Q: What does r2SCAN give for orthorhombic LaPdAg in Pnma?
A: The plasma energy (a) is 3.4 eV, the plasma energy (b) is 3.8 eV and the plasma energy (c) is 3.0 eV.

Task: estimate the r2SCAN result for tetragonal MgPd₇As₂ in I4/mmm.
Answer: plasma energy (a) 4.0 eV and plasma energy (c) 4.4 eV

In experiments on LuNi2B2C (I4/mmm), the plasma energy is 4 eV (quoted from Bommeli et al. 1997) and the electron–phonon coupling constant is 1.14 (single crystal, by McMillan's formula, from Tc and the Debye temperature).
Task: estimate the r2SCAN result for tetragonal LuNi₂B₂C in I4/mmm.
Answer: plasma energy 4.8 eV, root mean square Fermi speed 0.40 ×10⁶ m/s, states of both spins at Fermi level 0.58 per eV per atom, electron phonon coupling lambda 1.15, transport electron phonon coupling 1.10 and phonon energy below which half of the transport coupling lies 19 meV

Q: What does r2SCAN give for AgSe2 in Pnnm?
A: The plasma energy is 4.6 eV, the root mean square Fermi speed is 0.65 ×10⁶ m/s, the states of both spins at Fermi level is 0.45 per eV per atom, the electron phonon coupling lambda is 0.55, the transport electron phonon coupling is 0.62 and the phonon energy below which half of the transport coupling lies is 8.3 meV.

Task: estimate the PBEsol with spin–orbit coupling result for tetragonal Sc₂HfAl₉ in P4/mmm.
Answer: plasma energy (a) 5.4 eV and plasma energy (c) 5.3 eV

Task: estimate the r2SCAN result for orthorhombic Sc₆Ru₅Si in Cmmm.
Answer: plasma energy 4.5 eV, root mean square Fermi speed 0.51 ×10⁶ m/s, states of both spins at Fermi level 0.49 per eV per atom, electron phonon coupling lambda 0.23, transport electron phonon coupling 0.23 and phonon energy below which half of the transport coupling lies 18 meV

Q: What does r2SCAN give for ZrGa in I41/amd?
A: The plasma energy is 3.3 eV, the root mean square Fermi speed is 0.41 ×10⁶ m/s, the states of both spins at Fermi level is 0.46 per eV per atom, the electron phonon coupling lambda is 0.26, the transport electron phonon coupling is 0.30 and the phonon energy below which half of the transport coupling lies is 17 meV.